{"formula": "cubic Sn4SbAs3", "sg": "Pm-3m, No. 221", "xc": "DFT (PBEsol)", "highest zone-center phonon frequency of the computed cell [1/cm]": 167.3}
{"formula": "tetragonal Ba6CdSn3Nb2O18", "sg": "I4mm, No. 107", "xc": "hybrid DFT (HSE06)", "remark": "or more", "HSE06 hole effective mass along the heaviest direction [m_e]": 50}
{"formula": "trigonal LiAlVF6", "sg": "P312, No. 149", "xc": "r2SCAN+U", "site magnetic moment (max.) [Bohr magnetons]": 2.28, "saturation magnetization [T]": 0.00, "energy of the lowest non-ferromagnetic order relative to the ferromagnetic state [meV per magnetic atom]": -1.2}
{"formula": "monoclinic Na2In2GeSe6", "sg": "Cc, No. 9", "xc": "r2SCAN+rVV10", "magnetic moment per atom [μB/atom]": 0.0}
{"formula": "orthorhombic TcMnP2", "sg": "Pmn2_1, No. 31", "xc": "DFT (r2SCAN)", "formation energy [eV atom⁻¹]": -0.6}
{"formula": "tetragonal TiMo5", "sg": "P4/mmm, No. 123", "case": "(101)-oriented surface, film 12.0 angstroms in thickness", "xc": "DFT (LDA)", "calculated band gap [eV]": 0.0}
{"formula": "monoclinic Sr2ScRuO6", "sg": "P2_1/c, No. 14", "xc": "DFT (r2SCAN)", "−ΔE_rxn for CO2 uptake [eV per molecule]": 1.37, "gravimetric CO2 uptake in the first step [%]": 15.8}
{"formula": "rutile GeO2", "sg": "P42/mnm", "case": "-2.4% biaxial strain in the (001) plane", "xc": "DFT (PBEsol)", "lowest ω_opt(Γ) (< 0 if imaginary) [1/cm]": 136.6}
{"formula": "Heusler Ru2MnSi", "sg": "Fm-3m", "xc": "DFT (r2SCAN)", "crystal density [g/cm3]": 9.30, "cohesive energy [eV atom⁻¹]": 5.69, "DOS at the Fermi level [per eV per atom]": 0.49}
{"formula": "Heusler Ni2MnSb", "xc": "DFT (r2SCAN)", "magnetic moment per atom [μB/atom]": 1.1, "observed": "saturation moment per atom 0.8175 μB (low-temperature magnetization)"}
{"formula": "tetragonal K4Li4TeS3", "sg": "I4mm, No. 107", "xc": "DFT (PBEsol)", "remark": "doubtful", "hole effective mass (harmonic mean over directions) [m_e]": 1.032}
{"formula": "cubic LiZnN", "sg": "F-43m, No. 216", "xc": "r2SCANh", "calculated min. direct gap [eV]": 1.78, "crystal density [g/cm3]": 5.02, "energy relative to competing phases [meV/atom]": -102, "observed": "band gap 1.91 eV (at an unstated temperature), density 4.61 g/cm³ (antifluorite type)"}